Experiment gives Mg2VO4 (spinel, Fd-3m, Z = 8, quenched from 850 C) a volume of the unit cell of 591 Å³.
Experiment gives EuTe (Fm-3m, 8 atoms per cell, diffraction) a volume of the unit cell of 285 Å³.
Experiments find that K2MoCl6 (Fm-3m, Z = 4, powder) has a volume of the unit cell of 956 Å³.
Experiment gives Ce9Sb16Cl3 (P63/m, Z = 2, 293 K, diffraction) a volume of the unit cell of 1610 Å³.
Experiment gives Rb2S3 (Cmc21, 20 atoms per cell, diffraction) a volume of the unit cell of 606 Å³.
Experiments find that SnH7C3ClO (P21/c, Z = 4, 150 K, diffraction) has a volume of the unit cell of 599 Å³.
Experiments find that Ce2Zn5Pb (Cmcm, 32 atoms per cell, 200 K, diffraction) has a volume of the unit cell of 692 Å³.
Experiment gives Ag2F (P-3m1, Z = 1, diffraction) a volume of the unit cell of 44 Å³.
Experiments find that YbZn2 (Imma, 12 atoms per cell, diffraction) has a volume of the unit cell of 254 Å³.
Experiment gives P4O7 (P21/c, Z = 4, diffraction) a volume of the unit cell of 665 Å³.
Experiments find that KC4O3N2H4Br (P21/c, Z = 4, 298 K, diffraction) has a volume of the unit cell of 774 Å³.
Experiment gives AuV3 (A15, Pm-3n, Z = 2) a volume of the unit cell of 116 Å³.